When Ca3Zn (Pm-3m) is calculated with HSE06, the density of electronic states g(E) within roughly 0.2 eV on either side of the Fermi level is 0.825 states/eV per atom. We ran r2SCAN+D3(BJ) on a (001)-oriented perovskite CaNbO3 surface (10.9 Å thick) and found that its density of electronic states g(E) within roughly 0.2 eV on either side of the Fermi level is 0.349 states/eV per atom. We ran HSE12s on Ba3SrMg4 (P4/mmm) (-1.5% uniaxial strain along [001]) and found that its density of electronic states g(E) within roughly 0.2 eV on either side of the Fermi level is 0.720 states/eV per atom. When Zn3Bi2 (#164) is calculated with HSE06, the density of electronic states g(E) within roughly 0.2 eV on either side of the Fermi level is 0.277 states/eV per atom. When WGeSi (#123) is calculated with LAK, the density of electronic states g(E) within roughly 0.2 eV on either side of the Fermi level is 0.104 states/eV per atom. When WMoSiGe3 (#8) (uniaxial strain ε = -0.5% along [100]) is calculated with HSE06, the density of electronic states g(E) within roughly 0.2 eV on either side of the Fermi level is 0.069 states/eV per atom, the strain energy Es is 0.496 meV atom⁻¹ and the σ (uniaxial, tension positive) is -2.181 GPa. When TiMoCo6 (#187) (under 4 GPa) is calculated with r²SCAN, the density of electronic states g(E) within roughly 0.2 eV on either side of the Fermi level is 0.782 states/eV per atom. When Ni8Ga (#139) is calculated with r2SCAN+rVV10, the density of electronic states g(E) within roughly 0.2 eV on either side of the Fermi level is 1.000 states/eV per atom, the spin polarization P close to the Fermi level is -62.65 % and the maximum atom-resolved spin moment is 0.606 μB. When CaCu2Sn2 (#12) is calculated with LDA, the density of electronic states g(E) within roughly 0.2 eV on either side of the Fermi level is 0.371 states/eV per atom. We ran r²SCAN on B19 MoPt (uniaxial strain ε = -0.5% along [001]) and found that its density of electronic states g(E) within roughly 0.2 eV on either side of the Fermi level is 0.668 states/eV per atom, its Fermi velocity averaged over the Fermi surface is 3.962 10⁵ m/s, its strain energy Es is 0.568 meV atom⁻¹ and its σ (uniaxial, tension positive) is -2.131 GPa. When a (110)-oriented Cs3Te2Se2 surface (#2) (13.1 Å thick) is calculated with OFR2, the density of electronic states g(E) within roughly 0.2 eV on either side of the Fermi level is 0.271 states/eV per atom. We ran LDA on SeTe (C2/m) (-2% biaxial strain in the (001) plane) (remark: doubtful: it relaxed to a cell whose proportions differ from the given one's by over 8%) and found that its density of electronic states g(E) within roughly 0.2 eV on either side of the Fermi level is 0.340 states/eV per atom, its Fermi velocity averaged over the Fermi surface is 7.971 10⁵ m/s, its strain energy Es is 3.779 meV atom⁻¹ and its half-trace of the in-plane stress tensor (compression negative) is -1.116 GPa. We ran r2SCAN+rVV10 on Cr3Sn (Pm-3n) (on the lattice of Mo3Sn) and found that its density of electronic states g(E) within roughly 0.2 eV on either side of the Fermi level is 1.411 states/eV per atom, its spin polarization P close to the Fermi level is 71.66 % and its maximum atom-resolved spin moment is 3.278 μB. We ran BEEF-vdW on MnCo4 (I4/m) and found that its density of electronic states g(E) within roughly 0.2 eV on either side of the Fermi level is 1.170 states/eV per atom, its spin polarization P close to the Fermi level is -54.57 % and its maximum atom-resolved spin moment is 3.030 μB. We ran r2SCAN+D3(BJ)-ATM on La4Hf (#166) (under 2 GPa) and found that its density of electronic states g(E) within roughly 0.2 eV on either side of the Fermi level is 1.309 states/eV per atom. In experiments on unstrained V (Im-3m), the plasma energy is 5.2 eV, the plasma energy is 5.16 eV (Drude fit by eye to infrared optical constants) and the plasma energy is 4.92 eV (from infrared Drude fit, optical). We ran PBEsol on V (Im-3m) (+1.5% uniaxial strain along [111], other dimensions held) and found that its density of electronic states g(E) within roughly 0.2 eV on either side of the Fermi level is 1.768 states/eV per atom, its Fermi velocity averaged over the Fermi surface is 3.990 10⁵ m/s, its direction-averaged Drude plasma frequency is 8.300 eV, its intraband plasma energy for polarisation parallel to the basal plane is 8.283 eV, its Drude plasma energy ħω_p along the c axis is 8.334 eV and its directionally averaged resistivity–mean free path product is 3.402 10⁻¹⁶ Ω m². When V4WC4N (R-3m) is calculated with PBEsol, the density of electronic states g(E) within roughly 0.2 eV on either side of the Fermi level is 0.501 states/eV per atom. We ran HSE12 on HfNi4S4 (#121) and found that its density of electronic states g(E) within roughly 0.2 eV on either side of the Fermi level is 0.493 states/eV per atom. When LaSc2Si4 (Immm) (-1.5% biaxial strain in the (001) plane) is calculated with SG4, the density of electronic states g(E) within roughly 0.2 eV on either side of the Fermi level is 0.424 states/eV per atom, the strain energy Es is 6.600 meV atom⁻¹ and the half-trace of the in-plane stress tensor (compression negative) is -3.730 GPa. We ran PBEsol on ZrNbW (#74) and found that its density of electronic states g(E) within roughly 0.2 eV on either side of the Fermi level is 1.018 states/eV per atom. When ScRhSnAl4 (#123) (-0.5% equibiaxial strain in (100)) is calculated with r2SCAN+SOC, the density of electronic states g(E) within roughly 0.2 eV on either side of the Fermi level is 0.296 states/eV per atom. We ran HSE06 on CrRh2Te4 (#12) and found that its density of electronic states g(E) within roughly 0.2 eV on either side of the Fermi level is 0.221 states/eV per atom, its spin polarization P close to the Fermi level is 77.34 % and its maximum atom-resolved spin moment is 3.649 μB. We ran LDA on a (11-20)-oriented RuCo2Ni surface (#187) (7.7 Å thick) and found that its density of electronic states g(E) within roughly 0.2 eV on either side of the Fermi level is 1.705 states/eV per atom, its spin polarization P close to the Fermi level is -40.53 % and its maximum atom-resolved spin moment is 1.769 μB. We ran r²SCAN on LaZnGa2 (#166) (at the lattice parameters of LaAuGa2) and found that its density of electronic states g(E) within roughly 0.2 eV on either side of the Fermi level is 0.342 states/eV per atom, its Fermi velocity averaged over the Fermi surface is 6.094 10⁵ m/s, its direction-averaged Drude plasma frequency is 4.023 eV, its intraband plasma energy for polarisation parallel to the basal plane is 4.039 eV, its Drude plasma energy ħω_p along the c axis is 3.992 eV and its directionally averaged resistivity–mean free path product is 20.36 10⁻¹⁶ Ω m². When NiTlSe (#12) is calculated with HSE06, the density of electronic states g(E) within roughly 0.2 eV on either side of the Fermi level is 0.207 states/eV per atom. When Ta6NiAl (#200) is calculated with MS-PBEl, the density of electronic states g(E) within roughly 0.2 eV on either side of the Fermi level is 1.331 states/eV per atom. When MgRu4Ga3 (#166) is calculated with r²SCAN, the density of electronic states g(E) within roughly 0.2 eV on either side of the Fermi level is 0.981 states/eV per atom. We ran r2SCAN+SOC on Au3Sn2Bi2 (C2/m) and found that its density of electronic states g(E) within roughly 0.2 eV on either side of the Fermi level is 0.321 states/eV per atom. We ran PBEsol on RuCrAs2 (#26) and found that its density of electronic states g(E) within roughly 0.2 eV on either side of the Fermi level is 0.760 states/eV per atom, its spin polarization P close to the Fermi level is 8.23 % and its maximum atom-resolved spin moment is 2.094 μB. We ran LDA on TiNbCu3Al (#38) and found that its density of electronic states g(E) within roughly 0.2 eV on either side of the Fermi level is 0.844 states/eV per atom. We ran AM05 on MnFe6 (#12) (uniaxial strain ε = +3% along [010]) (remark: not the ground state; doubtful) and found that its density of electronic states g(E) within roughly 0.2 eV on either side of the Fermi level is 1.643 states/eV per atom, its spin polarization P close to the Fermi level is -4.89 % and its maximum atom-resolved spin moment is 1.024 μB. We ran LDA on CoPd7Si2 (#139) (remark: doubtful) and found that its density of electronic states g(E) within roughly 0.2 eV on either side of the Fermi level is 0.844 states/eV per atom and its spin polarization P close to the Fermi level is -65.95 %.